Calculated properties

Within PBEsol+D3, monoclinic Cd2Sn2SiO8 [C2/m] (at 7.5 GPa) is found to have a computed smallest direct gap of 0.999 eV.
Within PBEsol, Be2ZnCdS4 [Pm] (on the lattice of Be2ZnCdSe4) is found to have a computed smallest direct gap of 1.980 eV.
Li3PSe4 [Pmn21] was studied in rMS-RPBEl, where its computed smallest direct gap equals 2.516 eV.
Within HSE06, orthorhombic C26H18N4Ni [Cmc2_1] (at 3 GPa) is found to have a computed smallest direct gap of 1.968 eV and an orientationally averaged effective hole mass (harmonic average) of 1.536 m_0.
tetragonal Sr2ScO3Cl [P4/nmm] (+3% uniaxial strain along [110], other dimensions held) was studied in r2SCANh, where its computed smallest direct gap equals 5.471 eV.
monoclinic W3Te5Se [Cm] was studied in r2SCAN+rVV10, where its computed smallest direct gap equals 1.146 eV.
HfZrS4 [C2/m] (-1.5% uniaxial strain along [010]) was studied in HSE12s, where its computed smallest direct gap equals 1.705 eV.
tetragonal BeCaO2 [I-42d] (+1% biaxial strain in the (001) plane) was studied in HSE06, where its computed smallest direct gap equals 6.611 eV, its median photon energy of the optical transitions equals 11.87 eV, its strain energy per atom equals 1.462 meV per atom and its mean in-plane stress (negative in compression) equals 2.276 GPa.
Within GW (G0W0@r2SCAN), trigonal ZrSn2S3Se3 [P3m1] (on the lattice of ZrPt2S3Se3) is found to have a computed smallest direct gap of 1.624 eV.
Within r2SCAN, tetragonal RbKMgCl4 [I4mm] is found to have a computed smallest direct gap of 5.896 eV.
Hf2SnSSe5 [P3m1] (+1.6% uniaxial strain along [11-20]) was studied in r2SCAN+D3(BJ), where its computed smallest direct gap equals 1.389 eV.
Within HSE06, rhombohedral CdB2GeO6 [R-3] (on the lattice of MgB2GeO6) is found to have a computed smallest direct gap of 6.805 eV.
Within PBE0, trigonal SiP2O6F2 [P-3] (+1.5% biaxial strain in the (0001) plane) is found to have a computed smallest direct gap of 9.406 eV.
IrAuS4 [P2/m] was studied in HSE06, where its computed smallest direct gap equals 1.583 eV.
As measured, LaTaN2O (alloy, Imma) has a band gap of 2.0 eV (optical measurement). Within HSE06, orthorhombic LaTaN2O [Pmc2_1] is found to have a computed smallest direct gap of 2.465 eV and an orientationally averaged effective hole mass (harmonic average) of 1.294 m_0.
rhombohedral BSe [R-3m] (+1.6% biaxial strain in the (0001) plane, other dimensions held) was studied in GW (G0W0@r2SCAN) (remark: doubtful: a control may not isolate what it is meant to, or may not be quite as described), where its computed smallest direct gap equals 4.024 eV.
The (001) face of orthorhombic RbSrCl3 [Pnma] (7.6 Å film) was studied in HISS, where its computed smallest direct gap equals 6.422 eV.
When unstrained InSb (zincblende, F-43m) is measured, the band gap is 0.18 eV (298 K). Within HSE12s, wurtzite InSb (-2.4% uniaxial strain along [0001]) is found to have a computed smallest direct gap of 0.507 eV, a strain energy per atom of 5.363 meV per atom and a tension-positive uniaxial stress of -2.138 GPa.
Within r2SCAN0, SrLu2S2H4 [I4/mmm] (+0.5% uniaxial strain along [100]) is found to have a computed smallest direct gap of 3.646 eV.
Within HSE06, MgCdO2 [R-3m] (+0.8% biaxial strain in the (0001) plane) is found to have a computed smallest direct gap of 3.358 eV.
Within TASK, tetragonal ordered Mg0.5Zn0.5Te [P-4m2] (+1.5% biaxial strain in the (100) plane) is found to have a computed smallest direct gap of 2.844 eV.
hexagonal RbCdP [P6_3/mmc] was studied in HSE06, where its computed smallest direct gap equals 0.850 eV.
Within r2SCAN+D3(BJ), monoclinic CaOF [C2/m] is found to have a computed smallest direct gap of 4.631 eV.
Within HSE06, Cu3NbSe2Te2 [Cmm2] is found to have a computed smallest direct gap of 2.210 eV.
Within GLLB-SC, C28H30O2S2 [P-1] (at 4 GPa) is found to have a computed smallest direct gap of 0.941 eV.
Within HSE06, triclinic Fe2Si8As3P5 [P1] (P1 order with 53% unlike pairs) is found to have a computed smallest direct gap of 2.019 eV and a relative energy taking the P1 atomic ordering with 58% unlike-species pairs as zero of -5.437 meV per atom.
When PbHfO3 (perovskite, Pbam) is measured, the band gap is 3.4 eV (optical measurement). Within PBE0, orthorhombic PbHfO3 [Ima2] is found to have a computed smallest direct gap of 4.098 eV.
monoclinic Pb2GeSiO8 [C2/m] (on the lattice of Sn2GeSiO8) was studied in B3PW91 (remark: doubtful: a control may not isolate what it is meant to, or may not be quite as described), where its computed smallest direct gap equals 2.903 eV.
Within LDA+U, rhombohedral Ti3N4 [R-3m] (remark: doubtful: the gap is so narrow that the bands may be crossed or inverted) is found to have a computed smallest direct gap of 0.030 eV.
Within HSE06, triclinic PbTa2O2F8 [P-1] (on the lattice of PbV2O2F8) is found to have a computed smallest direct gap of 5.912 eV.
trigonal InCuTiCl6 [P312] (+1.5% biaxial strain in the (0001) plane, other dimensions held) was studied in r2SCAN0, where its computed smallest direct gap equals 2.498 eV.
tetragonal KLaBr4 [P4/mmm] was studied in LAK, where its computed smallest direct gap equals 3.285 eV.